Computed values

Y$_{5}$IrAu$_{4}$ (P4/mmm) / r²SCAN / Im ε$_{inter}$ at ħω = 3 eV: 7.3 / Im ε$_{inter}$ at ħω = 5 eV: 8.3
Be$_{5}$Si$_{2}$N$_{6}$ (C2) / HSE / calculated VBM–CBM gap: 4.14 eV
WIr5 (Amm2) / BLYP / N(E) within ~0.2 eV of E$_{F}$: 0.799 states/eV per atom
orthorhombic perovskite BiInO$_{3}$ (Pna2$_{1}$), V$_{\mathrm{Bi}}$, in the growth limit that most favours this defect / r2SCAN with HSE06 band edges / defect formation enthalpy with the Fermi energy at midgap: 0.61 eV
RbAgH$_{2}$Br$_{4}$ (I222) / r2SCAN+rVV10 / average volume of rubidium atoms by Bader partitioning: 27.5 Å³ / average volume of silver atoms by Bader partitioning: 24.1 Å³ / average volume of hydrogen atoms by Bader partitioning: 3.7 Å³ / average volume of bromine atoms by Bader partitioning: 36.5 Å³
RbCrSnS$_{4}$ (Pm) / r2SCAN+rVV10 / electron effective mass for density of states calculations: 0.98 m0 / effective density of states in the conduction band at 300 K: 2.4e+19 per cm³ / energy separation to the next conduction band of the same spin: 0.00 eV / valence-band hole effective mass: 1.3 m0 / m$_{h}$* (DOS): 3.4 m0 / effective DOS N$_{v}$ (T = 300 K): 1.6e+20 per cm³
antifluorite Sr$_{2}$Si / r²SCAN / electron effective mass for density of states calculations: 1.4 m0 / effective density of states in the conduction band at 300 K: 4.1e+19 per cm³ / gap to the next-higher conduction band: 1.30 eV / valence-band hole effective mass: 1.7 m0 / m$_{h}$* (DOS): 5.6 m0 / effective DOS N$_{v}$ (T = 300 K): 3.3e+20 per cm³
In$_{2}$O$_{3}$ (C2/m), -1.5% [100] uniaxial strain / r²SCAN / average volume per atom: 12.2 Å3/atom [lab value: unstrained In2O3 (R-3c): volume = 12.61 Å³/atom (diffraction)]
NaCuSe2 (Pnnm) / r²SCAN / energy above the convex hull: 11 meV per atom / cohesive energy of the solid: 3.11 eV per atom / density ρ: 4.49 g/cm3
La2Pd5Cu5 (Pmmm) / r²SCAN / shear modulus of elasticity: 46.9 GPa / Young modulus: 125 GPa / Poisson coefficient: 0.33 / density ρ: 9.24 g/cm3 / hydrostatic bulk modulus: 126 GPa / universal anisotropy: 0.17
Pd$_{5}$Te$_{3}$ (P$\bar{4}$3m) / r2SCAN+rVV10 / net magnetization: 0.00 μB per atom
anti-CdCl2-type Y$_{2}$C / r2SCAN+rVV10 / partial DOS of Y 4d states at E$_{F}$ per eV and Y atom: 0.51 / partial DOS of C 2p states at E$_{F}$ per eV and C atom: 0.065